Calculated properties

Formula & Symmetry & Case & Functional & Remark & Result & expt. \\
\hline
silicon ditelluride & Pa3̄, cubic & - & r2SCAN+rVV10 & - & DOS within ~0.4 eV of E_F 0.536 states/eV per atom; E − E_1T 186.4 meV atom⁻¹ & - \\
Pb₂Bi₂S₅ & - & 2D sheet & r2SCAN+rVV10 & - & conduction band minimum below the vacuum level 5.17 eV & - \\
Mg₅Ag₆Ga & Immm, orthorhombic & - & DFT (r2SCAN) & - & Re(ε) at 633 nm -12; ε_2 at 633 nm 22 & - \\
ZrGaAl & Pmma, orthorhombic & - & PET-MAD-S 1.6 (machine-learned potential) & doubtful: it relaxed to a cell whose proportions differ from the given one's by over 8% & lowest zone-center optical phonon frequency (negative if imaginary) 67.66 cm^-1 & - \\
Sr₂AuP & P2₁/m, monoclinic & evaluated at temperature T = 300 K & r2SCAN+rVV10 & - & a-axis lattice thermal conductivity of a single 100 nm grain 1.3 W m⁻¹ K⁻¹; κ_L along b in a single 100 nm grain 1.4 W m⁻¹ K⁻¹; c-axis κ_ph within one 100 nm crystallite 1.4 W m⁻¹ K⁻¹ & - \\
Sc₆Al₂ON & Fm3̄m, cubic & - & DFT (r2SCAN) & - & interband part of Im ε(ω) at a photon energy of 0.5 eV 2.7; interband part of Im ε(ω) at a photon energy of 0.75 eV 0.85; interband part of Im ε(ω) at a photon energy of 1 eV 6.1; interband part of Im ε(ω) at a photon energy of 1.25 eV 11; interband part of Im ε(ω) at a photon energy of 1.5 eV 16; interband part of Im ε(ω) at a photon energy of 2 eV 25 & - \\
strontium hexafluoroarsenate & I4̄2d, tetragonal & - & DFT (r2SCAN) & signs depend on the cell's orientation & second harmonic generation (SHG) coefficient d14 0.01 pm/V & - \\
La₄Co₃O₁₀ & Fmm2, orthorhombic & - & r2SCAN+U & - & NN Co–O separation 1.89 Å; NN La–O separation 2.37 Å & - \\
CoIn2TeO8 & Cmmm & - & hybrid DFT (HSE06) & - & calculated energy band gap 0.39 eV & - \\
CaLa2GeO6 & R-3 & - & DFT (r2SCAN) & - & electron Fröhlich parameter α_e 5.61; hole Fröhlich parameter α_h 3.73; stabilisation energy of the hole polaron 237 meV; effective mass of the hole polaron 3.9 m0; average longitudinal optical (LO) phonon energy 60 meV & - \\
Ba2LaRh & R3m & - & DFT (r2SCAN) & - & small-sphere absorption in water over the 400–700 nm range 23 μm²/μm³; small-sphere absorption in water over the 700–1350 nm range 8.6 μm²/μm³ & - \\
LiPrGe & P6̄2m, hexagonal & - & DFT (r2SCAN) & - & shear modulus μ 39.8 GPa; Young's modulus of elasticity 96.7 GPa; Poisson's coefficient ν 0.22; mass density 5.32 g/cm3; hydrostatic bulk modulus 56.2 GPa; A^U 0.30 & - \\
ZnWN₂(112̄0) surface & P6₃/mmc, hexagonal & 5.8-Å-thick slab & DFT (LDA) & - & surface ionisation energy 4.23 eV & - \\
La₂TaNbN₅ & Cmc2₁, orthorhombic & - & DFT (r2SCAN) & - & unscreened free-electron (Drude) plasma energy 1.88 eV; minimum Drude plasma frequency over polarization directions 1.45 eV; lowest plasmon energy ħω_pl 13.52 eV; solar-weighted absorptance of an optically thick sample 69 %; visible transmittance T_vis at a film thickness of 10 nm 65 %; spectral width of the hyperbolic regime 0.13 eV & - \\
Ti₅TaRu₄ & P4/mmm, tetragonal & - & DFT (r2SCAN) & - & titanium 3d occupation number per atom 2.8; titanium 3d band centre (filled states only, Fermi level at zero) -2.37 eV; tantalum 5d occupation number per atom 4.1; tantalum 5d band centre (filled states only, Fermi level at zero) -1.79 eV; ruthenium 4d occupation number per atom 7.4; ruthenium 4d band centre (filled states only, Fermi level at zero) -2.93 eV & - \\
PdSb2 & Pnnm & - & DFT (r2SCAN) & - & Pd 4d contribution to N(E_F) in states per eV per Pd atom 0.24; Sb 5s contribution to N(E_F) in states per eV per Sb atom 0.076; Sb 5p contribution to N(E_F) in states per eV per Sb atom 0.40 & - \\
LuTiO₃Cl & C2/m, monoclinic & - & DFT (r2SCAN) & - & magnitude of e²qQ/h at the Ti site 16.5 MHz; position of the highest-frequency peak in the titanium NQR spectrum 3.36 MHz; zz component of the Cl electric-field-gradient tensor in its principal axis system 1.41 ×10²¹ V/m²; Cl-site field-gradient asymmetry parameter 0.22; magnitude of e²qQ/h at the Cl site 2.79 MHz; position of the highest-frequency peak in the chlorine NQR spectrum 1.40 MHz & - \\
Hf₄VIr₃ & I4/mmm, tetragonal & - & DFT (r2SCAN) & - & saturation magnetization 0.078 T; spin polarization at the Fermi level -46 % & - \\
olivine-type CaYbInS₄ & - & - & r2SCAN+rVV10 & - & energy above hull (E_hull) 46 meV atom⁻¹; atomisation energy per atom 4.48 eV atom⁻¹; mass density 4.27 g/cm3; spin-orbit-corrected formation energy per atom -1.720 eV atom⁻¹ & - \\
Hf2VS3Se3 & P3m1 & - & PBEsol+SOC & - & magnetization M 0.12 μB/atom & - \\
Co₇Al₃ & C2/m, monoclinic & - & DFT (r2SCAN) & - & magnetization M 1.06 μB/atom & - \\
dipotassium peroxide & Cmce, orthorhombic & - & DFT (r2SCAN) & - & unit cell dimension a 6.707 Å; lattice parameter b 6.968 Å; unit-cell parameter c 6.456 Å; mass density 2.426 g/cm3; average nearest-neighbour interatomic distance 2.094 Å; average distance between K and its 6 nearest neighbours 2.691 Å & a = 6.736, b = 7.001, c = 6.479 Å (diffraction, on the paper's own axes), density = 2.4 g/cm³ \\
TaCo2B2 & I4/mmm & - & DFT (r2SCAN) & - & zz component of the Ta electric-field-gradient tensor in its principal axis system -20.9 ×10²¹ V/m²; Ta-site field-gradient asymmetry parameter 0.00; magnitude of e²qQ/h at the Ta site 1600 MHz; position of the highest-frequency peak in the tantalum NQR spectrum 343 MHz; zz component of the Co electric-field-gradient tensor in its principal axis system 2.49 ×10²¹ V/m²; Co-site field-gradient asymmetry parameter 0.00 & - \\
ZnFe₇N₂ & I4/mmm, tetragonal & - & DFT-PBEsol & - & atomic volume 10.6 Å^3/atom & - \\